| crystal | space group | system | functional | remark | result | experimental value |
|---|---|---|---|---|---|---|
| LaPb3(100) (Pm-3m) on a ScN(100) (Fm-3m) substrate | - | - | r2SCAN+rVV10 | - | shortest distance across 2.61 Å; interface dipole 0.02 eV | - |
| rhombohedral Mg3V2O8 | R-3m, #166 | nitrogen incorporated on the oxygen sublattice (N_{O}), Wyck. 18h, x/a = 0.15, y/b = 0.85, z/c = 0.58, allowed chemical potentials that minimize the defect's E_f | r2SCAN with HSE06 band edges | - | formation energy with Fermi level at valence band top (charge +3) -0.01 eV; formation energy with Fermi level at valence band top (charge +2) 0.87 eV; formation energy with Fermi level at valence band top (charge +1) 1.92 eV; formation energy with Fermi level at valence band top (charge 0) 3.39 eV; formation energy with Fermi level at valence band top (charge -1) 6.05 eV | - |
| laitakarite (Bi4Se2S) | - | under 1.5 GPa pressure | HSE06+D3(BJ) | - | lowest optical phonon at the zone centre (negative if imaginary) 33.42 cm⁻¹ | - |
| hexagonal Mg2Cu3In3 | P6_3/mcm, #193 | - | r²SCAN | - | resistivity times mean free path along worst axis 13.9 ×10⁻¹⁶ Ω m² | - |
| La3ZnSn3 | C2/m | - | r²SCAN | - | shear modulus 32.2 GPa; Young's modulus 81.5 GPa; Poisson ratio 0.27; density 6.78 g/cm³; hydrostatic bulk modulus 58.4 GPa; universal anisotropy index 0.67 | - |
| melt-quenched amorphous indium gallium zinc oxide (Ga/(In+Ga+Zn) = 0.37, Zn/(In+Ga+Zn) = 0.16) | - | - | r2SCAN+rVV10 | a learned potential made the glass | density 6.10 g/cm³ | - |
| T′-La2CuO4 | - | +3% isotropic strain within the (110) plane | HISS | - | computed band gap 0.00 eV | - |
| hexagonal La2Zn6Ge3 | P-62m, #189 | holes in the valence band | r2SCAN + SOC | The undoped crystal's own electrons and holes change the coefficient by 10 μV/K or more up to 10²⁰ per cm³ at 300 K, up to 10²⁰ at 600 K and up to 10²¹ at 900 K, and the second set's often at heavier doping and lower temperature too. Those values, of which some even have their sign reversed, hang on the overlap, and on giving electrons and holes the same relaxation time. r2SCAN can close a real gap. HSE06 gives these bands no gap | Seebeck coefficient at 300 K (doping 1e+18 per cm³) -37 μV/K; Seebeck coefficient at 300 K (doping 1e+19 per cm³) -37 μV/K; Seebeck coefficient at 300 K (doping 1e+20 per cm³) -32 μV/K; Seebeck coefficient at 300 K (doping 1e+21 per cm³) 38 μV/K | - |
| orthorhombic Ca2PdO4 | Pbam, #55 | T = 600 K | r²SCAN | - | median speed (heat carriers along the worst direction) 2.3 km/s; median lifetime (heat carriers along the worst direction) 2.8 ps | - |
| triclinic Ag2MnAuCl8 | P-1, #2 | - | r2SCAN+U | - | energy above hull 33 meV/atom; density 4.34 g/cm³; formation energy with spin-orbit coupling -0.770 eV/atom | - |
| cubic Na6Au2O | Fm-3m, #225 | - | r²SCAN | - | electrons per atom (filled shells, Au 5d) 9.9; band centre from the Fermi level (filled shells, Au 5d) -4.06 eV; electrons per atom (filled shells, O 2p) 5.4; band centre from the Fermi level (filled shells, O 2p) -2.42 eV | - |
| tetragonal Ca2TiPt3Ge4 | P-4m2, #115 | - | r²SCAN | - | unscreened plasma energy of free electrons 3.60 eV; least unscreened plasma energy over polarisations 1.88 eV; lowest plasmon 15.36 eV; plasmonic quality −ε1/ε2 at 633 nm 0.08; sunlight absorbed by an opaque piece 43 %; daylight through a 10 nm film 26 % | - |
| tetragonal CaNi2As2 | I4/mmm, #139 | - | r²SCAN | - | colour CIELAB (L*) 76; colour CIELAB (a*) -8; colour CIELAB (b*) 13; colour CIELAB (C*) 15 | - |
| tetragonal Li2BaSnSe4 | I-42m, #121 | - | HSE | - | computed least direct gap 2.62 eV; computed band gap with spin-orbit coupling 2.62 eV | band gap 2.18 eV (powder) |
| tetragonal TiSiS | P4/nmm, #129 | - | r²SCAN | - | colour CIELAB (L*) 74; colour CIELAB (a*) 1; colour CIELAB (b*) 1; colour CIELAB (C*) 2 | - |
| Mg2TeSe | Cm | Cr on Mg's site, site 2a at 0.23 0 0.74, in the growth that favours it most | r2SCAN+rVV10 with HSE06 band edges | - | formation energy with Fermi level at valence band top (charge +2) 0.37 eV; formation energy with Fermi level at valence band top (charge +1) 0.21 eV; formation energy with Fermi level at valence band top (charge 0) 1.00 eV; formation energy with Fermi level at valence band top (charge -1) 3.09 eV; formation energy with Fermi level at valence band top (charge -2) 7.08 eV | - |
| triclinic Ag2AlSbS4 | P1, #1 | - | r²SCAN | - | powder d 35.4 pm/V; largest d with pump and harmonic polarised alike 68.6 pm/V; Miller ratio 0.132 pm/V | - |
| tetragonal AgAl3As2Se2 | P-4m2, #115 | vanadium incorporated on the aluminum sublattice, 2f site at (0.5, 0.5, 0.26) | r2SCAN with HSE06 band edges | further charges may be stable | zero phonon line (hole capture at charge -1) 1.40 eV; relaxation energy (hole capture at charge -1) 0.25 eV; mean phonon energy (hole capture at charge -1) 28 meV; lower bound on the Huang Rhys factor (hole capture at charge -1) 9.3; classical barrier to nonradiative capture (hole capture at charge -1) 1.28 eV; emission peak if radiative (hole capture at charge -1) 1.14 eV | - |
| orthorhombic ordered Ba0.5Ca0.5SnO3 (010) surface | Pmn2_1, #31 | 2 O termination above BaSn2O, from the bulk band edges | r²SCAN | - | surface electron affinity 3.74 eV | - |
| orthorhombic Sn3SbTe2 | Immm, #71 | - | r2SCAN+rVV10 | - | net moment 0.00 μB/atom | - |
| triclinic ZnGa2Se2S2 | P1, #1 | - | r²SCAN | - | largest shear thickness coupling k2 0.4 %; largest clamped film e31f 0.11 C/m²; largest harvesting figure 0.14 GPa | - |
| CdSiO3 | P21/c | - | vdW-DF3-opt2 | - | energy of formation -2.26 eV/atom | formation enthalpy -1189 kJ/mol (monoclinic, 298 K) |
| triclinic BaOs2F12 | P-1, #2 | - | r2SCAN+rVV10 | - | mean Bader basin volume (Ba) 22.7 Å³; mean Bader basin volume (Os) 10.3 Å³; mean Bader basin volume (F) 13.5 Å³ | - |
| monoclinic TbCuSnS3 | P2_1/m, #11 | - | r²SCAN | - | electron density of states mass 1.0 m_e; effective density of conduction states at 300 K 2.7e+19 per cm³; distance to the next conduction band 0.18 eV; hole mass 1.1 m_e; hole density of states mass 1.1 m_e; effective density of valence states at 300 K 2.9e+19 per cm³ | - |
| monoclinic Ti4NbWAl6 | C2/m, #12 | - | HSE | - | density of states within about 0.4 eV of the Fermi level 0.497 states/eV per atom; shear modulus (Hill average) 71.91 GPa; Young's modulus (Hill average) 184.2 GPa; Poisson's ratio (Hill average) 0.281; longitudinal speed of sound in a polycrystal 6.550 km/s; transverse speed of sound in a polycrystal 3.614 km/s | - |
| melt-quenched amorphous Se0.76S0.14As0.1 | - | - | r2SCAN+rVV10 | a learned potential made the glass | density 3.943 g/cm³; Young's modulus 12.103 GPa; mean coordination 2.100; mean bond length 2.340 Å; formation energy 0.071 eV/atom | - |
| cubic CuV2Te4 | Fd-3m, #227 | - | r2SCAN+rVV10 | - | magnetisation 0.24 T; spin polarisation at Fermi level 53 % | - |
| double perovskite Sr2CaWO6 (10-1) surface | P2_1/c, #14 | O termination above O and O | r²SCAN | - | filled surface states above valence top 1.12 eV; tensile surface stress averaged over directions 1.3 N/m | - |
| tetragonal Ti2CoNiPt2Al2 | P-4m2, #115 | - | r²SCAN | - | electrons per atom (filled shells, Ti 3d) 2.9; band centre from the Fermi level (filled shells, Ti 3d) -2.83 eV; electrons per atom (filled shells, Co 3d) 7.8; band centre from the Fermi level (filled shells, Co 3d) -2.59 eV; electrons per atom (filled shells, Ni 3d) 8.9; band centre from the Fermi level (filled shells, Ni 3d) -1.99 eV | - |
| Ti3V2Mo3 | Immm | - | r²SCAN | - | mean Bader charge (Ti) 1.06 e; mean Bader charge (V) 0.25 e; mean Bader charge (Mo) -1.23 e | - |
| melilite-type Sr2CoGe2O7 | - | - | r2SCAN+U | - | mean phonon frequency (Sr) 123 cm-1; mean phonon frequency (Co) 214 cm-1; mean phonon frequency (Ge) 295 cm-1; mean phonon frequency (O) 436 cm-1 | - |
| Y2ZnGe | C2/m | - | PET-OMat-S (machine-learned potential) | - | shear modulus (Hill average) 30.08 GPa; Young's modulus (Hill average) 78.36 GPa; Poisson's ratio (Hill average) 0.303; longitudinal speed of sound in a polycrystal 4.274 km/s; transverse speed of sound in a polycrystal 2.274 km/s; elastic Debye temperature 267.8 K | - |